Simulation summary

According to HSE, the (0001) facet of BiI3-type iron trichloride (3 Cl termination above 2 Fe, from the bulk band edges) has a surface ionization energy of 8.60 eV.

According to SevenNet-l3i5 (machine-learned potential), Ti6AgSe8 [R-3] has a volume of 23.0 Å³/atom.

At the r²SCAN+rVV10 level, PSe [P21/c] shows an energy above hull of 0.0 meV/atom, a cohesive energy of 3.21 eV/atom and a density of 3.46 g/cm³.

According to r²SCAN+rVV10, ruthenium monosulfide [P4/nmm, No. 129] has a mean interband ε2 from 800 to 2500 nm of 6.6.

At the r²SCAN+U level, Ca3Mn3As4O16 [P21/c, No. 14] shows an electron density of states mass of 0.48 m_e, an effective density of conduction states at 300 K of 8.2e+18 per cm³, a distance to the next conduction band of its spin of 0.50 eV, a hole density of states mass of 16 m_e, an effective density of valence states at 300 K of 1.6e+21 per cm³ and a distance to the next valence band of its spin of 0.00 eV.

According to r²SCAN, Pd3IrMg4 [P4/mmm, No. 123] has a mean Bader basin volume (Mg) of 5.3 Å³, a mean Bader basin volume (Ir) of 28.8 Å³ and a mean Bader basin volume (Pd) of 24.3 Å³.

At the r²SCAN level, Cu5Pd7La [Imm2, No. 44] shows a mean Bader charge (La) of 1.64 e, a mean Bader charge (Pd) of -0.30 e and a mean Bader charge (Cu) of 0.10 e.

According to GGA-PBEsol, VPd3 [Pm-3m] has a volume of 14.1 Å³/atom. In the lab, VPd3 (I4/mmm) shows a volume of 14.34 Å³/atom (diffraction).

According to r²SCAN + spin-orbit coupling, electrons as charge carriers in cubic spinel zinc indate has a Seebeck coefficient at 900 K (doping 1e+18 per cm³) of -443 μV/K, a Seebeck coefficient at 900 K (doping 1e+19 per cm³) of -250 μV/K and a Seebeck coefficient at 900 K (doping 1e+20 per cm³) of -93 μV/K.

According to r²SCAN, CuMn3Hf4 [Pmmm, No. 47] has a site moments (Cu) of -0.06 μB.

According to r²SCAN+U, CrNb3P6O24 [R3, No. 146] has a net moment of 0.09 μB/atom.

According to r²SCAN, VNF [P4/mmm, No. 123] has a bulk modulus of 224 GPa.

According to HSE, CoRuTe4 [P21/c] has a calculated band gap of 0.00 eV.

According to r²SCAN, Nb2BaN4 [Cc, No. 9] has a vibrational free energy (50 K) of 67 meV/atom, a vibrational free energy (100 K) of 64 meV/atom, a vibrational free energy (200 K) of 51 meV/atom, a vibrational free energy (298 K) of 31 meV/atom, a vibrational free energy (600 K) of -66 meV/atom and a vibrational free energy (1000 K) of -250 meV/atom.

According to r²SCAN+rVV10, SrBaSiSe4 [P21/m, No. 11] has an energy above hull of 0.0 meV/atom, a cohesive energy of 4.51 eV/atom and a density of 4.67 g/cm³.

According to r²SCAN + spin-orbit coupling, BiSb3Te6 [R3m, No. 160] (remark: The undoped crystal's own electrons and holes change the coefficient by 10 μV/K or more up to 10¹⁹ per cm³ at 300 K, up to 10¹⁹ at 600 K and up to 10²⁰ at 900 K, and the second set's often at heavier doping and lower temperature too. Those values hang on the gap, and on giving electrons and holes the same relaxation time. r2SCAN usually makes a gap too narrow. HSE06 gives these bands a gap of 0.13 eV) has a undoped Seebeck coefficient with scattering by density of states (600 K) of -47 μV/K and a undoped Seebeck coefficient with scattering by density of states (900 K) of -57 μV/K.